DFT results

formula  space group  system  measured  theory  remark  result
enargite-type copper(I) tetrathiophosphate  -  species: O2, start: crystal  -  PBE  -  negative of the reaction energy for O2 uptake 4.58 eV per molecule; first-step O2 uptake by mass 11.4 %
orthorhombic NbBa3Sb2NTe  Pnma  -  -  r2SCAN  -  mean atomic volume 37 Å^3/atom
trigonal AlInPSb  P3m1  -  -  LAK  doubtful: the gap is so narrow that the bands may be crossed or inverted  theoretical smallest direct gap 0.071 eV
rhombohedral Pt2CoFe  R-3m  -  -  r2SCAN+rVV10  -  formation enthalpy -0.1 eV/atom
CaPt3As  I4mm  -  -  r2SCAN  -  logarithmic average phonon frequency ω_log in r2SCAN 11.9 meV; clean-limit London penetration depth 64 nm; ξ_clean (r²SCAN) 496 nm; twice the first moment of the Eliashberg function α²F(ω) in r2SCAN 113 meV²
TlRh2SbO6  P63/m  -  -  r2SCAN+rVV10  -  mean atomic volume 16 Å^3/atom
MgIn2Se4  Imma  -  -  HSE06+D3  -  theoretical smallest direct band-gap energy Eg,dir 1.16 eV; D_calc 5.49 g/cm^3; energy above the lowest-energy combination of other phases -8 meV atom⁻¹
tetragonal potassium tetrafluoropalladate(II) (K2PdF4)  P4/mmm  -  -  r2SCAN  -  mean atomic volume 18 Å^3/atom
Nb6IrAu  Pm-3  1 + 1 superlattice  -  PET-MAD-S 1.6 (machine-learned potential)  -  formation enthalpy -0.3 eV/atom
triclinic PdNa2Br5  P1  -  -  r2SCAN+rVV10  -  D_calc 4.14 g/cm^3; energy above the lowest-energy combination of other phases 50 meV atom⁻¹; cohesive energy (E_coh) 2.79 eV/atom
trigonal MgLaSiAs  P-3m1  -  -  PBEsol  -  ρ(300 K) for 8 nm × 8 nm wire 41.2 uOhm cm
CsCuThSe3  Cmcm  -  -  r2SCAN  -  magnetic moment per atom 0.0 Bohr magnetons per atom
monoclinic AlNbO4  C2/m  -  -  r2SCANh  -  magnetic moment per atom 0.0 Bohr magnetons per atom
trigonal SnGaSbO6  P312  -  -  DD-r2SCANH with spin-orbit coupling  -  theoretical band gap 4.2 eV
monoclinic Bi2Sn2Li3  C2/m  -  -  PET-MAD-S 1.6 (machine-learned potential)  -  lowest zone-center optical phonon frequency (negative if imaginary) -88.67 cm-1
BP  P63/mmc  sheet, 2 layers  -  rev-vdW-DF2  -  cleavage energy 0.4 J m⁻²
BaPt3P  I4mm  -  -  PBEsol  -  D_calc 13.28 g/cm^3; density of states at the Fermi energy 0.85 per eV per atom
tetragonal In2Ti  P4/mmm  -  -  LDA  doubtful: it includes the strain energy of another functional's geometry  formation enthalpy -0.1 eV/atom
cubic AgK2SbBr6  Fm-3m  -  -  r2SCAN+rVV10  -  D_calc 3.88 g/cm^3; energy above the lowest-energy combination of other phases 57 meV atom⁻¹; cohesive energy (E_coh) 2.78 eV/atom
AlB2-type ScB2  P6/mmm  at 1.5 GPa  -  PET-MAD-S 1.6 (machine-learned potential)  without LO-TO splitting  top zone-centre optical mode 716 cm-1
zinc-blende ZnS  -  1.5 GPa  ZnS (F-43m) at ambient pressure: volume 19.09 Å³/atom (diffraction)  WC  -  mean atomic volume 19 Å^3/atom
tetragonal In2ReZr3  P4/mmm  -  -  PET-OMAD, harmonic (on a structure that the potential relaxed and DFT didn't)  -  MLIP-predicted lowest ω_opt(Γ) (< 0 if imaginary) 77 cm-1; MLIP highest zone-center phonon frequency without the non-analytical correction 234 cm-1; lowest cell-doubling zone-boundary phonon frequency (MLIP, imaginary modes shown as negative) 38 cm-1; largest imaginary phonon frequency from a machine-learning potential (given as negative, 0 if none) 0 cm-1; phonon ω_max (MLIP) 234 cm-1; average vibrational frequency calculated with a machine-learned force field 140 cm-1
rhombohedral Zn2Li3  R-3m  -  -  r2SCAN  -  average DOS within approximately ±0.2 eV of the Fermi level 0.322 states/eV per atom
monoclinic AlK3O3  C2/m  -  -  r2SCAN  -  D_calc 2.66 g/cm^3; cohesive energy (E_coh) 4.27 eV/atom
cubic caesium sulphide (Cs2S)  Fm-3m  -  -  r2SCAN  -  magnetic moment per atom 0.0 Bohr magnetons per atom
tetragonal AgPd5P  P4/mmm  -  -  r2SCAN  -  mean atomic volume 15 Å^3/atom
hexagonal TaGa3Si2N4  P-6m2  -  -  r2SCAN+rVV10, for the best-conducting or the mean polarisation  -  energy of the first plasmon for the polarisation of highest conductivity or averaged over polarisations 16.81 eV
tetragonal Al2LiPN4(101) surface  I-42m  another cut of the same face  -  r2SCAN  -  surface energy γ 2.3 J m⁻²
triclinic GaRuY5  P-1  -  -  r2SCAN  -  magnetic moment per atom 0.0 Bohr magnetons per atom
CsHgCl3  P4/mbm  -  -  an optimally tuned hybrid (PBE-based)  -  optimally tuned αSR 42.0 %; Wannier spread Ω of the orbital used for tuning 1.33 Å²
CsSn2Se5  C2  -  -  r2SCAN+rVV10  -  mean atomic volume 33 Å^3/atom
rhombohedral PdRaI6  R-3  -  -  r2SCAN+rVV10  -  D_calc 6.06 g/cm^3; energy above the lowest-energy combination of other phases 56 meV atom⁻¹; cohesive energy (E_coh) 2.68 eV/atom